Task: estimate the r2SCAN+rVV10 result for monoclinic AgSbI₄ (space group P2/m).
Answer: atomic volume 36.8 Å³/atom

Q: What does LDA give for rhombohedral Al₃S₂ (space group R32)?
A: The atomic volume is 23.4 Å³/atom.

Task: estimate the GGA-PBE result for AlB2-type TaB₂ (-3.6% uniaxial strain along [11-20]).
Answer: atomic volume 9.1 Å³/atom
In the lab, unstrained TaB2 (P6/mmm) shows a volume of 8.81 Å³/atom (diffraction).

Q: What does LDA give for graphite (C) (space group P63/mmc) (at 2 GPa)?
A: The atomic volume is 8.1 Å³/atom.
When C (P63/mmc) at ambient pressure is measured, the volume is 8.82 Å³/atom (diffraction).

Q: What does rev-vdW-DF2 give for LiZnP (space group F-43m) (-1.5% uniaxial strain along [001])?
A: The atomic volume is 15.7 Å³/atom.
Experiment gives unstrained LiZnP (F-43m) a volume of 16.08 Å³/atom (diffraction).

Q: What does PBE+D3 give for AlSb (+3% biaxial strain in the (110) plane)?
A: The atomic volume is 31.1 Å³/atom.
When unstrained AlSb (F-43m) is measured, the volume is 28.86 Å³/atom (diffraction).

Q: What does r2SCAN+rVV10 give for monoclinic Tl₂PbZrSe₄ (space group C2/c)?
A: The atomic volume is 28.1 Å³/atom.
Measurements on Tl2PbZrSe4 (C2/c) find a volume of 27.93 Å³/atom (296 K, diffraction).

Task: estimate the PET-OMat-S (machine-learned potential) result for orthorhombic MoGeSi (space group Fdd2).
Answer: atomic volume 14.5 Å³/atom

Q: What does rev-vdW-DF2 give for tetragonal ZnAl₂Se₄ (space group I4̄)?
A: The atomic volume is 24.3 Å³/atom.
When it is measured, the volume is 23.58 Å³/atom (diffraction).

Task: estimate the PET-OMAD-S (machine-learned potential) result for Ni3InN (space group Pm-3m).
Answer: atomic volume 11.2 Å³/atom

Q: What does r²SCAN give for tetragonal Ba₃Sc₂O₆ (space group I4/mmm)?
A: The atomic volume is 16.8 Å³/atom.

Task: estimate the PET-OMAD-S (machine-learned potential) result for tetragonal ordered ZnTe₀.₅S₀.₅ (space group P4̄m2).
Answer: atomic volume 23.4 Å³/atom

Task: estimate the r2SCAN+rVV10 result for cubic Cs₃TaTe₄ (space group I4̄3m).
Answer: atomic volume 46.8 Å³/atom

Task: estimate the PET-OMAD-S (machine-learned potential) result for stishovite (SiO₂) (space group P4₂/mnm) (-1% uniaxial strain along [100]).
Answer: atomic volume 7.8 Å³/atom
Experimentally, unstrained SiO2 (P42/mnm) has a volume of 7.79 Å³/atom (diffraction).

Task: estimate the r²SCAN result for monoclinic Na₂V₃O₆ (space group Cm).
Answer: atomic volume 11.2 Å³/atom

Q: What does GGA-PBE give for L10 PdZn?
A: The atomic volume is 14.4 Å³/atom.
As measured, it has a volume of 14.06 Å³/atom (diffraction).

Q: What does r²SCAN give for WO3 (space group P63cm)?
A: The atomic volume is 15.1 Å³/atom.
As measured, WO3 (P21/c) has a volume of 13.22 Å³/atom (diffraction).

Q: What does HSE06+D3 give for WMoTe4 (space group P-6m2)?
A: The atomic volume is 23.1 Å³/atom.

Q: What does r2SCAN+rVV10 give for tetragonal RbAuP (space group P4₁2₁2)?
A: The atomic volume is 27.8 Å³/atom.

Task: estimate the SevenNet-l3i5 (machine-learned potential) result for face-centered cubic Li (+2.4% biaxial strain in the (110) plane).
Answer: atomic volume 20.7 Å³/atom
As measured, unstrained Li (Fm-3m) has a volume of 21.35 Å³/atom (diffraction).

Task: estimate the r²SCAN result for Ag2CdFe2S5 (space group Cmc21).
Answer: atomic volume 21.7 Å³/atom

Task: estimate the r²SCAN result for orthorhombic RbCuSb₂Te₄ (space group Cmcm).
Answer: atomic volume 33.1 Å³/atom

Q: What does GGA-PBE give for Nb?
A: The atomic volume is 18.1 Å³/atom.
Measurements on Nb (Im-3m) find a volume of 18.56 Å³/atom (diffraction).

Task: estimate the HSE result for MgZnSn2O6 (space group R3).
Answer: atomic volume 11.3 Å³/atom